Computed values

Within SevenNet-l3i5 (machine-learned potential), Zr₃Pt₂Ni (P2₁/m) is found to have an incompressibility of 146 GPa.
Within r2SCAN+U, columbite nickel niobate is found to have a highest phonon frequency ω_max of 882 cm⁻¹, a first moment of the normalized phonon density of states of 380 cm⁻¹, a Debye temperature θ_D from the average phonon frequency of 729 K, a maximum phonon gap width Δω_max of 0 cm⁻¹, a zero-point energy of 70.6 meV atom⁻¹ and a heat capacity per unit mass at constant volume and 298 K of 0.493 J g⁻¹ K⁻¹.
Within r2SCAN meta-GGA, Cu5Sn (R32) is found to have a ρ(300 K) of 7.5 micro-ohm cm. As measured, Cu5Sn (phase not stated) has a resistivity of 27.5 μΩ cm (298 K).
Zr₅Ge₂Si₂ (Cmce) was studied in r2SCAN meta-GGA, where its occupation n_4d per Zr atom equals 3.1, its DOS-weighted average of E − E_F over occupied Zr 4d states equals -2.01 eV, its occupation n_4s per Ge atom equals 1.4, its DOS-weighted average of E − E_F over occupied Ge 4s states equals -8.65 eV, its occupation n_4p per Ge atom equals 3.0 and its DOS-weighted average of E − E_F over occupied Ge 4p states equals -2.47 eV.
AlZr₄N₂S (P6̄m2) was studied in r2SCAN meta-GGA, where its ω_p equals 3.96 eV, its root mean square (RMS) electron velocity on the Fermi surface equals 5.25 ×10⁵ m/s, its product of resistivity and mean free path equals 17.3 ×10⁻¹⁶ Ω m², its lowest Drude plasma frequency equals 2.56 eV, its largest intraband plasma frequency equals 4.50 eV and its ρλ along the most favorable axis equals 13.6 ×10⁻¹⁶ Ω m².
L10 VIr (P4/mmm) was studied in r2SCAN meta-GGA, where its ρ × λ (worst axis) equals 9.79 ×10⁻¹⁶ Ω m².
Within r2SCAN+rVV10 shifted to the HSE06 gap, Pb₂RuO₅ (I4mm) is found to have a computed E_onset − E_g of 0.06 eV, a lowest photon energy with direct absorption coefficient α_dir ≥ 10 μm⁻¹ of 2.38 eV, a 589 nm absorption coefficient due to k-conserving transitions of 0.00 per μm and a limiting efficiency of a 0.5-micrometre-thick solar cell based on the direct absorption spectrum of 15.1 %.
beta-silver metavanadate (Cm) was studied in r2SCAN meta-GGA, where its spontaneous electric polarisation (P_s) equals 4.1 μC/cm2, its upper bound on the polarization switching barrier equals 2.0 meV atom⁻¹, its polar well depth ΔE per atom (upper bound) equals 1.6 meV atom⁻¹, its upper bound on the ideal switching field equals 17.2 MV/cm and its energy of the nonpolar reference structure relative to the polar phase equals 1.6 meV atom⁻¹.
willemite-II silicon nitride (I4̄3d) (biaxial ε_∥ = +1.5%, (001) plane) was studied in PBE0@PBE, where its computed bandgap energy equals 6.07 eV. In the lab, unstrained Si3N4 (cubic spinel, Fd-3m) shows a band gap of 4.8 eV (powder, soft X-ray absorption and emission spectroscopy).
Ba₂RhNbO₆ (P6₃/mmc) (at T = 600 K) was studied in r2SCAN meta-GGA, where its lattice thermal conductivity κ_L of an individual 100 nm crystallite along the a axis equals 2.1 W/m·K, its lattice thermal conductivity along the b axis within a single 100 nm grain equals 2.1 W/m·K and its c-axis κ_ph within one 100 nm crystallite equals 2.2 W/m·K.
Within r2SCAN+rVV10, HfSe4Br2Cl4 (P-1) is found to have an absolute value of eQV_zz/h at the bromine nucleus of 92.5 MHz and a highest NQR transition frequency for Br of 52.8 MHz.
orthorhombic iron disilicide was studied in r2SCAN meta-GGA, where its large-polaron binding energy for holes equals 10 meV and its Fröhlich polaron binding energy E_p (electron) equals 47 meV.
Nb₂Co₄Zn₃ (C2/m) was studied in r2SCAN meta-GGA, where its volume dependence of the magnetic moment, ∂ln m/∂ln V equals 1.30 and its bulk modulus B equals 164 GPa.
Within r2SCAN meta-GGA, Sr2Ru3B5 (C2) is found to have an absorptive part of the interband relative permittivity at 0.5 eV of 20, an absorptive part of the interband relative permittivity at 0.75 eV of 23, an absorptive part of the interband relative permittivity at 1 eV of 18, an absorptive part of the interband relative permittivity at 1.25 eV of 15, an absorptive part of the interband relative permittivity at 1.5 eV of 12 and an absorptive part of the interband relative permittivity at 2 eV of 12.
TaNb₂W₄Cr (R3̄m) was studied in MACE-MPA-0 (machine-learned potential), where its elastic stiffness coefficient c44 equals 122.8 GPa, its Poisson's ratio from the Hill-averaged bulk and shear moduli equals 0.338, its aggregate compressional wave velocity V_P equals 5.358 km s⁻¹, its aggregate shear-wave velocity V_S equals 2.650 km s⁻¹ and its Debye temperature from elastic constants equals 348.8 K.
Ag₄AuTe₅ (I4/m) was studied in r2SCAN+rVV10, where its ΔE_f equals -0.03 eV per atom.
amorphous Al₀.₅₈Hf₀.₂₇Si₀.₁₅O₀.₆₈₄N₀.₆₈₄ was studied in r2SCAN+rVV10 (remark: a learned potential made the glass; this method failed its lab check; its conductivities tend to be low), where its harmonic Allen-Feldman heat conductivity at room temperature equals 0.878 W/m·K and its 300 K thermal diffusivity equals 0.379 mm²/s.
KAg₂F₃ (Cmc2₁) was studied in r2SCAN meta-GGA, where its K-site V_zz equals 1.17 ×10²¹ V/m², its quadrupole asymmetry parameter for potassium equals 0.03, its absolute value of eQV_zz/h at the potassium nucleus equals 1.70 MHz, its highest NQR transition frequency for K equals 0.852 MHz, its Ag-site V_zz equals -8.19 ×10²¹ V/m² and its quadrupole asymmetry parameter for silver equals 0.86.
Within r2SCAN meta-GGA, YNi6Si4 (P-6m2) (remark: metallic, and in good metals electrons carry most of the heat) is found to have an electronic contribution to the thermal conductivity at room temperature (Wiedemann–Franz law) of 30 W/m·K, a K/μ of 2.31, a longitudinal elastic wave velocity (v_l) of 6.62 km s⁻¹, a transverse acoustic velocity of 3.47 km s⁻¹, a Debye sound velocity v_D of 3.88 km s⁻¹, a T_Debye of 498 K and a minimum lattice contribution to the thermal conductivity of 1.4 W/m·K.
Gd₂Co₂Cu (Immm) was studied in r2SCAN meta-GGA, where its incompressibility equals 86 GPa.
CeThNi₂Ge₂ (P3̄m1) was studied in r2SCAN meta-GGA, where its ΔE_f equals -0.78 eV per atom.
Hf₂Co (I4/mcm) was studied in TPSS, where its DOS near E_F (about ±0.2 eV) equals 1.024 states/eV per atom.
ordered Ba₀.₇₅Sr₀.₂₅S (P4/mmm) was studied in HSE06 hybrid DFT, where its computed minimum direct energy gap equals 3.12 eV and its computed band gap with SOC equals 3.07 eV.
Within r2SCAN meta-GGA, spinel CdSc₂S₄ (at T = 300 K) is found to have a heat-carrier mean free path (median) of 110 nm, a median heat-carrier speed of 2.6 km s⁻¹ and a κ-weighted median phonon relaxation time of 36 ps.